r2SCAN+U predicts that CdMn2O3 (space group Immm) has a computed minimum vertical gap between the valence and conduction bands of 0.77 eV.
HSE06 hybrid DFT predicts that Sr3ZnSb2O9 (space group P-3m1) has a computed minimum vertical gap between the valence and conduction bands of 2.67 eV.
HSE06 hybrid DFT gives K6BeSi8 (space group Pa-3) a computed minimum vertical gap between the valence and conduction bands of 2.29 eV.
HSE06 hybrid DFT predicts that Ca3H4Te (space group P4/mmm) has a computed minimum vertical gap between the valence and conduction bands of 2.28 eV.
HSE06 hybrid DFT predicts that Ca2AlTaO6 (space group P21/c) has a computed minimum vertical gap between the valence and conduction bands of 5.97 eV.
r2SCANh predicts that ScWO4 (space group P-1) has a computed minimum vertical gap between the valence and conduction bands of 1.98 eV and a density ρ of 7.11 g/cm3.
HSE06 hybrid DFT predicts that ordered Mg0.5Zn0.5Te (space group I-42d) has a computed minimum vertical gap between the valence and conduction bands of 2.79 eV.
HSE06 hybrid DFT gives NbSbO4 (space group Pna21) a computed minimum vertical gap between the valence and conduction bands of 3.73 eV and a computed E_gap with SO coupling of 3.64 eV. Experimentally, NbSbO4 (Pna21) has a band gap of 3.12 eV (powder) and a band gap of 3.1 eV (powder, diffuse reflectance).
HSE06 hybrid DFT predicts that NaSbF6 (space group Fm-3m) has a computed minimum vertical gap between the valence and conduction bands of 7.74 eV.
DFT (PBE) predicts that Ta5Fe3Os2Sb5 (space group Imm2) has a computed minimum vertical gap between the valence and conduction bands of 1.22 eV.
HSE06 hybrid DFT gives LuBiV2O8 (space group I-4m2) a computed minimum vertical gap between the valence and conduction bands of 4.21 eV.
HSE06 hybrid DFT gives VO(PO4) (space group P4/n) a computed minimum vertical gap between the valence and conduction bands of 3.37 eV.